By experiment, one obtains for BaSm2S4 (Pnma, 28 atoms per cell, diffraction) a cell volume of 741 Å³.
By experiment, one obtains for NiS (millerite, R3m, hexagonal axes, 18 atoms per cell, single crystal, natural crystal, about 1.9% Fe and 0.4% Co on Ni site, single-crystal X-ray diffraction) a cell volume of 252 Å³.
Measurements on CaFe5As3 (P21/m, Z = 2, 293 K, diffraction) yield a cell volume of 266 Å³.
Measurements on ZrV2O7 (cubic, Pa-3, 40 atoms per cell, ceramic, 300 K, XRD Rietveld refinement) yield a cell volume of 675 Å³.
Measurements on SiC (8H, P63mc, Z = 8) yield a cell volume of 165 Å³.
By experiment, one obtains for NaLuS2 (R-3m, hexagonal axes, Z = 3, 300 K, diffraction) a cell volume of 260 Å³.
Measurements on NdAlH6 (R-3m, hexagonal axes, 24 atoms per cell, powder, diffraction refinement) yield a cell volume of 218 Å³.
By experiment, one obtains for CoAl2O4 (spinel, Fd-3m, 56 atoms per cell) a cell volume of 524 Å³.